Simulation summary

When PdTeSe (space group Pmn21) is calculated with PBEsol+DMFT, the electronic heat capacity coefficient γ is 3.117 mJ/(mol K²). When Ag6Ti2HfMg3 (space group Cmmm) (uniaxially strained by -2% along [100]) is calculated with PBEsol+DMFT, the electronic heat capacity coefficient γ is 38.00 mJ/(mol K²). In the lab, unstrained YFe2Ge2 (I4/mmm) shows a Sommerfeld coefficient of 100 mJ/(mol K²) (roughly). We ran PBEsol+DMFT on YFe2Ge2 (space group I4/mmm) (on the lattice of YPt2Ge2) and found that its electronic heat capacity coefficient γ is 37.720 mJ/(mol K²). When NiSnSb2 (space group P3m1) is calculated with PBEsol+DMFT, the electronic heat capacity coefficient γ is 5.952 mJ/(mol K²).